First-principles data

tetragonal YOF (P4/nmm)
functional: DFT (r2SCAN)
theoretical band gap: 5.46 eV
lab value: YOF (R-3m): band gap = 7.2 eV (powder)

Lu2CAt2 (P-3m1)
functional: r2SCAN+rVV10
rms displacement along one axis at 298 K (Lu): 0.088 Å
rms displacement along one axis at 298 K (C): 0.095 Å
rms displacement along one axis at 298 K (At): 0.095 Å

Hf2N2S (Immm)
functional: hybrid DFT (HSE06)
theoretical band gap: 3.18 eV

P-4m2 InGaP2(100) [zincblende (110)] on F-43m GaAs(110)
functional: r2SCAN+rVV10 with HSE06 band edges
valence offset (film less substrate): -0.406 eV
conduction offset (film less substrate): 0.0690 eV
lab value: the interface of GaAs with Ga0.5In0.5P: conduction band offset = 80 meV, or 0.08 eV (Ga0.5In0.5P's edge is the higher, composition x about 0.5, photoluminescence); the interface of In0.5Ga0.5P with GaAs: valence band offset = 0.24 eV (in size, capacitance profiling)